chalcopyrite CdGeP2: calculated and measured properties

Static dielectric constant. Calculations give 11.8 with PBE0, 15.6 with DFT-PBE, 13 with r²SCAN+D4, 12 with HSEsol, 13 with r²SCAN+rVV10, 14.7 with PBE+D3, 15.1 with DFT-PBEsol, 12.2 with hybrid DFT (HSE06), 15.7 with revPBE, 13.2 with DFT (r2SCAN), 13 with r²SCAN+D3, 14 with revPBE+D3, 15.8 with RPBE and 15 with DFT (LDA). Measurements give 12.02 (chalcopyrite).

Formation energy. Calculations give -0.095 eV/atom with MS2, -0.139 eV/atom with BLYP, -0.131 eV/atom with HSE06+D3, -0.145 eV/atom with RPA@r²SCAN, -0.094 eV/atom with optB86b-vdW, -0.091 eV/atom with DFT (LDA), -0.167 eV/atom with PBE0, -0.217 eV/atom with LAK, -0.1 eV/atom with DFT-PBEsol, -0.182 eV/atom with r²SCANh, -0.162 eV/atom with hybrid DFT (HSE06), -0.05 eV/atom with revPBE+D3, -0.097 eV/atom with PET-OMAD-S (machine-learned potential) and -0.123 eV/atom with DFT-PBE. Measurements give -97.2 kJ/mol, or -0.252 eV/atom (formation enthalpy).

Thermal expansion at 300 K. Calculations give 6 10⁻⁶/K with r²SCAN, quasi-harmonic to first order, 5.131 10⁻⁶/K with PET-OMAD-S (machine-learned potential), 4.958 10⁻⁶/K with DFT-PBEsol and 5.449 10⁻⁶/K with DFT (r2SCAN). Experiment gives 3.2 10⁻⁶/K (300 K).

Lattice constant c. Calculations give 11.01 Å with B3LYP, 10.84 Å with hybrid DFT (HSE06), 10.98 Å with DFT-PBE, 10.89 Å with vdW-DF3-opt2, 10.77 Å with DFT (LDA), 10.84 Å with DFT-PBEsol, 10.83 Å with PBE0, 10.83 Å with DFT (r2SCAN), 10.77 Å with r²SCAN+D3, 10.79 Å with MS2, 10.95 Å with optB88-vdW, 10.81 Å with PBE+D3, 10.88 Å with optB86b-vdW and 10.77 Å with HSEsol. In the lab it is 10.775 Å (chalcopyrite, 298 K).

Entropy at 300 K. Calculations give 121.7 J/(K mol CdGeP2) with DFT-PBEsol, 119.6 J/(K mol CdGeP2) with DFT (r2SCAN) and 123.1 J/(K mol CdGeP2) with PET-OMAD-S (machine-learned potential). Measurements give 135.6 J/(mol K) (standard entropy).

Lattice constant a. Calculations give 5.778 Å with r²SCAN-L, 5.653 Å with DFT (LDA), 5.761 Å with DFT (r2SCAN), 5.738 Å with vdW-DF-cx, 5.845 Å with B3LYP, 5.802 Å with DFT-PBE, 5.762 Å with hybrid DFT (HSE06), 5.736 Å with PBE+D3, 5.735 Å with OFR2, 5.832 Å with rVV10, 5.75 Å with r²SCANh, 5.756 Å with PBE0, 5.738 Å with SCAN and 5.716 Å with DFT-PBEsol. In the lab it is 5.743 Å (tetragonal), 5.741 Å and 5.74 Å (chalcopyrite, 298 K).

Band gap. Calculations give 1.35 eV with r²SCAN+D3, 2.09 eV with HISS, on the r²SCAN structure, 1.70 eV with DD-r²SCANH with spin-orbit coupling, on the r²SCAN structure, 1.84 eV with TASK, on the r²SCAN structure, 1.68 eV with hybrid DFT (HSE06), 0.00 eV with vdW-DF2, 1.65 eV with G₀W₀@r²SCAN, on the r²SCAN structure, 4.04 eV with CAM-B3LYP, on the r²SCAN structure, 0.81 eV with DFT-PBEsol, 1.64 eV with G0W0 with spin-orbit coupling, 1.11 eV with HLE17, 2.64 eV with r²SCAN0, 0.48 eV with optB88-vdW and 0.82 eV with DFT (LDA). In the lab it is 1.72 eV (chalcopyrite).

Melting point. Calculations give 800.1 K with DFT-PBEsol and 1056 K with DFT (r2SCAN). In the lab it is 1063 K.

Density. Calculations give 4.56 g/cm³ with hybrid DFT (HSE06), 4.74 g/cm³ with HSE06+D3, 4.59 g/cm³ with r²SCANh, 4.62 g/cm³ with r²SCAN+D4, 4.627 g/cm³ with DFT-PBEsol, 4.565 g/cm³ with DFT (r2SCAN), 4.54 g/cm³ with optB86b-vdW, 4.62 g/cm³ with r²SCAN+rVV10, 4.437 g/cm³ with DFT-PBE and 4.69 g/cm³ with HSEsol. In the lab it is 4.48 g/cm³ (chalcopyrite), 4.618 g/cm³ (chalcopyrite, X-ray) and 4.626 g/cm³ (chalcopyrite, single crystal, directly measured density).

Lattice thermal conductivity at 300 K. Calculations give 15.52 W/(m K) with Boltzmann equation in the hybrid HSE06, by the Boltzmann equation in HSE06, 12.29 W/(m K) with PET-OMat-S (machine-learned potential), 14 W/(m K) with DFT (r2SCAN), 14.03 W/(m K) with Boltzmann equation in r²SCAN+rVV10, 13.9 W/(m K) with DFT-PBEsol, 15.5 W/(m K) with Boltzmann equation in the hybrid HSE06, 14 W/(m K) with Boltzmann equation in r²SCAN and 13.4 W/(m K) with Boltzmann equation in PBEsol. In the lab it is 11 W/(m K) (thermal conductivity, chalcopyrite, 300 K).